Simulation summary

AuCuAl2 (P2/m) was studied in DFT (LDA), where its V/N equals 14.5 Å3/atom.

zinc-blende BeSe (under biaxial strain of -2.25% in the (001) plane) was studied in PET-MAD-S 1.6 (machine-learned potential), where its V/N equals 16.7 Å3/atom.

In experiments on unstrained YIn3 (Pm-3m), the volume is 24.33 Å³/atom (diffraction). L12 YIn3 (under biaxial strain of -4.5% in the (001) plane) was studied in DFT-PBE, where its V/N equals 23.6 Å3/atom.

Si2GeSn (P-4m2) (+1% biaxial strain in the (001) plane) was studied in WC, where its V/N equals 24.8 Å3/atom.

Ta3ReTc2 (P4/mmm) was studied in DFT (r2SCAN), where its V/N equals 16.0 Å3/atom.

In the lab, CsF (Fm-3m) shows a volume of 27.11 Å³/atom (diffraction). rock-salt CsF was studied in DFT-PBEsol, where its V/N equals 26.4 Å3/atom.

In the lab, RbYS2 (R-3m) shows a volume of 26.95 Å³/atom (302 K, diffraction). Within PET-OMAD-S (machine-learned potential), RbYS2 (R-3m) is found to have a V/N of 26.4 Å3/atom.

When AgAlTe2 (I-42d) is measured, the volume is 29.31 Å³/atom (diffraction). chalcopyrite AgAlTe2 was studied in PET-OMAD-S (machine-learned potential), where its V/N equals 30.0 Å3/atom.

V3Re3Os2B4 (Pm) was studied in DFT (r2SCAN), where its V/N equals 11.0 Å3/atom.

Within r²SCAN+rVV10, SbCl3 (P63/m) is found to have a V/N of 26.3 Å3/atom.

Within PET-OMAD-S+D3(BJ) (machine-learned potential), ordered MgS0.5Te0.5 (P-4m2) is found to have a V/N of 26.5 Å3/atom.

RaCaSbH (P4/nmm) was studied in r²SCAN+rVV10, where its V/N equals 28.6 Å3/atom.